Simulation summary

r2SCAN meta-GGA predicts that Ca2GaGe (P21/m) has an energy above the convex hull of 12 meV/atom, a cohesive energy of the solid of 3.41 eV/atom, an electronic DOS g(EF) of 0.37 per eV per atom, an unenhanced Sommerfeld coefficient γ of 3.48 mJ/(mol K²) and a volumetric mass density of 3.64 g cm⁻³.
r2SCAN meta-GGA predicts that CuZn4Al (Fmmm) has an energy above the convex hull of 79 meV/atom, a cohesive energy of the solid of 2.24 eV/atom, an electronic DOS g(EF) of 0.22 per eV per atom, an unenhanced Sommerfeld coefficient γ of 3.12 mJ/(mol K²) and a volumetric mass density of 6.50 g cm⁻³.
r2SCAN meta-GGA predicts that Mg4In3Sn intermetallic (Pmma, no. 51) has an energy above the convex hull of 61 meV/atom, a cohesive energy of the solid of 2.27 eV/atom, an electronic DOS g(EF) of 0.40 per eV per atom, an unenhanced Sommerfeld coefficient γ of 7.60 mJ/(mol K²), a volumetric mass density of 5.06 g cm⁻³ and a formation energy with SOC of -0.111 eV/atom.
PBEsol+DMFT gives a thin film exposing the (001) face of iron arsenide (FeAs) (ca. 9 Å thick, outermost arsenic exchanged for antimony) a γel of 33.68 mJ/(mol K²).
r2SCAN meta-GGA predicts that Sr2RhPd3Sb4 (P-4m2) has an energy above the convex hull of 26 meV/atom, a cohesive energy of the solid of 3.95 eV/atom, an electronic DOS g(EF) of 0.51 per eV per atom, an unenhanced Sommerfeld coefficient γ of 11.9 mJ/(mol K²), a volumetric mass density of 7.75 g cm⁻³ and a formation energy with SOC of -0.795 eV/atom.
r2SCAN meta-GGA predicts that BaAg2Ga intermetallic (P63/mmc, no. 194) has an energy above the convex hull of 68 meV/atom, a cohesive energy of the solid of 2.92 eV/atom, an electronic DOS g(EF) of 0.52 per eV per atom, an unenhanced Sommerfeld coefficient γ of 4.92 mJ/(mol K²) and a volumetric mass density of 6.60 g cm⁻³.
PBEsol+DMFT predicts that HfTaMn2 intermetallic (I41/amd, no. 141) has a γel of 11.196 mJ/(mol K²).
r2SCAN meta-GGA gives ZrMnAu4 intermetallic (P4/mmm, no. 123) an energy above the convex hull of 31 meV/atom, a cohesive energy of the solid of 4.22 eV/atom, an electronic DOS g(EF) of 0.39 per eV per atom, an unenhanced Sommerfeld coefficient γ of 5.58 mJ/(mol K²), a volumetric mass density of 14.45 g cm⁻³ and a formation energy with SOC of -0.470 eV/atom.
r2SCAN meta-GGA gives Mg4RuIrSn2 intermetallic (P-6m2, no. 187) an energy above the convex hull of 21 meV/atom, a cohesive energy of the solid of 3.66 eV/atom, an electronic DOS g(EF) of 0.61 per eV per atom, an unenhanced Sommerfeld coefficient γ of 11.52 mJ/(mol K²), a volumetric mass density of 6.77 g cm⁻³ and a formation energy with SOC of -0.305 eV/atom.
r2SCAN+rVV10 gives Ag2InSSe2 (Cc, no. 9) an energy above the convex hull of 87 meV/atom, a cohesive energy of the solid of 3.21 eV/atom, an electronic DOS g(EF) of 0.53 per eV per atom, an unenhanced Sommerfeld coefficient γ of 7.50 mJ/(mol K²) and a volumetric mass density of 5.62 g cm⁻³.
r2SCAN meta-GGA gives AsCaO3 (Cmcm, no. 63) an energy above the convex hull of 120 meV/atom, a cohesive energy of the solid of 4.88 eV/atom, an electronic DOS g(EF) of 0.06 per eV per atom, an unenhanced Sommerfeld coefficient γ of 0.70 mJ/(mol K²) and a volumetric mass density of 4.08 g cm⁻³.
r2SCAN+rVV10 predicts that W2Se3S (P-6m2) has a volume V at T = 300 K of 20.15 A^3/atom, a density at 300 K of 8.75 g cm⁻³, a static bulk modulus of 40 GPa, a B(0 K) of 39 GPa, a B(300 K) of 37 GPa and a constant-pressure heat capacity at 300 K of 136.2 J/(mol K).
r2SCAN meta-GGA predicts that Sc6Zn5Sn intermetallic (Cmmm, no. 65) has an energy above the convex hull of 33 meV/atom, a cohesive energy of the solid of 3.35 eV/atom, an electronic DOS g(EF) of 0.77 per eV per atom, an unenhanced Sommerfeld coefficient γ of 21.8 mJ/(mol K²), a volumetric mass density of 5.17 g cm⁻³ and a formation energy with SOC of -0.452 eV/atom.
r2SCAN meta-GGA predicts that Pd6Ga intermetallic (R-3m, no. 166) has an energy above the convex hull of 69 meV/atom, a cohesive energy of the solid of 4.15 eV/atom, an electronic DOS g(EF) of 0.89 per eV per atom, an unenhanced Sommerfeld coefficient γ of 14.70 mJ/(mol K²) and a volumetric mass density of 11.3 g cm⁻³.
r2SCAN+rVV10 predicts that amorphous SiO2-B2O3-ZrO2 (molar ratio 67.1:22:11) (remark: a learned potential made the glass) has a vibrational entropy S_vib at 300 K of 1.76 k_B per atom and a zero-point energy (ZPE) of 109 meV/atom.
r2SCAN meta-GGA predicts that CrGa4 intermetallic (Im-3m, no. 229) has a CV at 50 K of 32.5 J/(mol K), a CV at 100 K of 73.0 J/(mol K), a CV at 200 K of 105.0 J/(mol K), a CV at 298 K of 115.0 J/(mol K), a CV at 600 K of 122.0 J/(mol K) and a CV at 1000 K of 124.0 J/(mol K).
PBEsol+DMFT gives zirconium nickel palladium phosphide (Zr4NiPd3P4) (Fmm2, no. 42) a γel of 16.10 mJ/(mol K²).
r2SCAN+rVV10 gives pyrite-type MgTe2 (Pa-3, no. 205) a phonon contribution to the entropy (T = 50 K) of 18.6 J/(mol K), a phonon contribution to the entropy (T = 100 K) of 48.3 J/(mol K), a phonon contribution to the entropy (T = 200 K) of 91.5 J/(mol K), a phonon contribution to the entropy (T = 298 K) of 119.4 J/(mol K), a phonon contribution to the entropy (T = 600 K) of 170.7 J/(mol K) and a phonon contribution to the entropy (T = 1000 K) of 208.5 J/(mol K).
r2SCAN meta-GGA predicts that yttrium copper oxide (Y2Cu2O5) (C2/m, no. 12) has a phonon contribution to the entropy (T = 50 K) of 13.5 J/(mol K), a phonon contribution to the entropy (T = 100 K) of 50.4 J/(mol K), a phonon contribution to the entropy (T = 200 K) of 130.5 J/(mol K), a phonon contribution to the entropy (T = 298 K) of 197.1 J/(mol K), a phonon contribution to the entropy (T = 600 K) of 336.6 J/(mol K) and a phonon contribution to the entropy (T = 1000 K) of 447.3 J/(mol K). Experiment gives Y2Cu2O5 (Pna21) a standard entropy of 196.5 J/(mol K) (powder, 298.15 K, adiabatic calorimetry).
r2SCAN meta-GGA predicts that Ir2ZnAl (Fm-3m) has an energy above the convex hull of 8 meV/atom, a cohesive energy of the solid of 5.50 eV/atom, an electronic DOS g(EF) of 0.22 per eV per atom, an unenhanced Sommerfeld coefficient γ of 2.08 mJ/(mol K²), a volumetric mass density of 14.73 g cm⁻³ and a formation energy with SOC of -0.645 eV/atom.
r2SCAN+rVV10 gives cesium indium zirconium chloride (CsIn2ZrCl8) (P-1, no. 2) an energy above the convex hull of 74 meV/atom, a cohesive energy of the solid of 3.67 eV/atom, an electronic DOS g(EF) of 0.25 per eV per atom, an unenhanced Sommerfeld coefficient γ of 7.1 mJ/(mol K²) and a volumetric mass density of 3.33 g cm⁻³.
r2SCAN meta-GGA predicts that LiTh2Si2 (P4/mbm) has an energy above the convex hull of 0.0 meV/atom, a cohesive energy of the solid of 5.19 eV/atom, an electronic DOS g(EF) of 0.21 per eV per atom, an unenhanced Sommerfeld coefficient γ of 2.45 mJ/(mol K²), a volumetric mass density of 7.47 g cm⁻³ and a formation energy with SOC of -0.641 eV/atom.
PBEsol+DMFT predicts that AlCu2Fe4Hf4In3Rh2 (Fmm2, no. 42) ((001)-plane biaxial strain: -0.5%) has a γel of 41.42 mJ/(mol K²).
r2SCAN+rVV10 predicts that silver tin telluride (Ag6SnTe4) (Fmm2, no. 42) has a CV at 50 K of 180 J/(mol K), a CV at 100 K of 242 J/(mol K), a CV at 200 K of 265 J/(mol K), a CV at 298 K of 271 J/(mol K), a CV at 600 K of 274 J/(mol K) and a CV at 1000 K of 274 J/(mol K).
a learned potential, harmonic, at constant volume, on a structure that the potential relaxed and DFT didn't gives InPSi2 (Pmn21, no. 31) a harmonic vibrational heat capacity at T = 298 K using a machine-learning force field (MLFF) of 84.0 J/(mol K).
r2SCAN+rVV10 predicts that InPS3Se (P1, no. 1) has a phonon contribution to the entropy (T = 50 K) of 27.0 J/(mol K), a phonon contribution to the entropy (T = 100 K) of 68.4 J/(mol K), a phonon contribution to the entropy (T = 200 K) of 135.6 J/(mol K), a phonon contribution to the entropy (T = 298 K) of 184.8 J/(mol K), a phonon contribution to the entropy (T = 600 K) of 282.0 J/(mol K) and a phonon contribution to the entropy (T = 1000 K) of 356.4 J/(mol K).
r2SCAN meta-GGA predicts that Sc5Rh4In intermetallic (P4/mmm, no. 123) has an energy above the convex hull of 16 meV/atom, a cohesive energy of the solid of 5.39 eV/atom, an electronic DOS g(EF) of 0.41 per eV per atom, an unenhanced Sommerfeld coefficient γ of 9.7 mJ/(mol K²) and a volumetric mass density of 7.04 g cm⁻³.
PBEsol+DMFT gives cesium vanadium sulfide (CsVS2) (C2/c, no. 15) a γel of 49.56 mJ/(mol K²).
PBEsol+DMFT gives Hf4FeCu3 intermetallic (Pmmm, no. 47) a γel of 20.024 mJ/(mol K²).
r2SCAN meta-GGA gives BaSr2Cu (Pnna) an energy above the convex hull of 79 meV/atom, a cohesive energy of the solid of 2.35 eV/atom, an electronic DOS g(EF) of 0.96 per eV per atom, an unenhanced Sommerfeld coefficient γ of 9.04 mJ/(mol K²) and a volumetric mass density of 3.27 g cm⁻³.
r2SCAN meta-GGA gives SrLaAu2 intermetallic (Fm-3m, no. 225) an energy above the convex hull of 51 meV/atom, a cohesive energy of the solid of 3.95 eV/atom, an electronic DOS g(EF) of 0.77 per eV per atom, an unenhanced Sommerfeld coefficient γ of 7.28 mJ/(mol K²), a volumetric mass density of 9.57 g cm⁻³ and a formation energy with SOC of -0.816 eV/atom.
r2SCAN+rVV10 predicts that amorphous Ta2O5-La2O3 (molar ratio 65:35) (remark: a learned potential made the glass) has a vibrational entropy S_vib at 300 K of 2.68 k_B per atom and a zero-point energy (ZPE) of 65.9 meV/atom.